Experiment gives CeO2 (Fm-3m) a band gap of 3.2 eV (approximate value).
Task: estimate the MS2 result for ceria (CeO2) in Fm-3m.
Answer: calculated bandgap energy 2.12 eV

Q: What does GGA-PBEsol give for CdSnZnO3 in Pmm2?
A: The calculated bandgap energy is 0.37 eV.

Experimentally, BaCu2Se2 (Pnma) has a band gap of 1.63 eV (diffuse reflectance).
Task: estimate the GGA-PBE result for BaCu2Se2 in Pnma.
Answer: calculated bandgap energy 0.47 eV

Q: What does HSE06 hybrid DFT give for BaPtH4 in P4/m?
A: The calculated bandgap energy is 1.21 eV.

Q: What does r2SCAN meta-GGA give for PrRuBN in P4/nmm (remark: 4f levels left out)?
A: The calculated bandgap energy is 0.00 eV.

Task: estimate the GGA-PBEsol result for YRh6Si3B in P-6m2.
Answer: calculated bandgap energy 0.00 eV

Task: estimate the HSE06 hybrid DFT result for LiWN2H3 in P-6m2.
Answer: calculated bandgap energy 2.52 eV

Q: What does GGA-PBEsol give for Sr2GaSiC6 in P-6m2?
A: The calculated bandgap energy is 0.00 eV.

Task: estimate the HSE06@PBE result for Li4I3Cl in Pm-3m.
Answer: calculated bandgap energy 5.15 eV

Experiment gives unstrained ZnS (sphalerite, F-43m) a band gap of 3.6 eV (at Γ).
Q: What does GW (G0W0@PBE) give for sphalerite (ZnS) (-0.5% uniaxial strain parallel to [111])?
A: The calculated bandgap energy is 3.35 eV.

Q: What does evGW0 give for Li4Ca2MgSi2N6 in C2/m?
A: The calculated bandgap energy is 5.66 eV.

In the lab, unstrained InP (F-43m) shows a band gap of 1.41 eV.
Q: What does GW (G0W0@PBE) give for zinc blende InP in F-43m ((110)-plane biaxial strain: -2%)?
A: The calculated bandgap energy is 1.31 eV.

Task: estimate the GGA-PBE result for SnSi2O6 in C222.
Answer: calculated bandgap energy 3.34 eV

Q: What does HSE06@PBE give for a 2D slab of YBiTe3 in R3m (1 monolayer)?
A: The calculated bandgap energy is 1.84 eV.

In the lab, BiTeI (P3m1) shows an optical gap of 0.46 eV (light polarised E parallel to c, possibly direct transition).
Q: What does r2SCAN+D4 give for BiTeI in P3m1?
A: The calculated bandgap energy is 1.51 eV.

Task: estimate the r2SCAN meta-GGA result for Ba2LuCuO4 in P4/mmm.
Answer: calculated bandgap energy 2.03 eV

Task: estimate the r2SCAN meta-GGA result for HoCuPF in P4/nmm (remark: 4f levels left out).
Answer: calculated bandgap energy 0.00 eV

Task: estimate the AM05 result for the (110) surface of V5S4 in I4/m (18.8-Å-thick slab).
Answer: calculated bandgap energy 0.00 eV

When CdF2 (Fm-3m) at ambient pressure is measured, the band gap is 8.0 eV (approximate).
Task: estimate the GW (G0W0@PBE) result for fluorite CdF2 (at 10 GPa).
Answer: calculated bandgap energy 5.95 eV

Task: estimate the r2SCAN meta-GGA result for Ba4Bi2Te in I-42d (non-spin-polarized).
Answer: calculated bandgap energy 1.26 eV

Task: estimate the HSE06 with spin-orbit coupling result for AgInTe in Pnma.
Answer: calculated bandgap energy 0.10 eV

Q: What does PBE0 give for KMg(CO3)(HCO3)·H2O in P21?
A: The calculated bandgap energy is 7.22 eV.

Task: estimate the GGA-PBE result for Y2CdO4 in Fd-3m.
Answer: calculated bandgap energy 2.44 eV

Task: estimate the r2SCAN meta-GGA result for Ti2SeS in P-6m2.
Answer: calculated bandgap energy 0.00 eV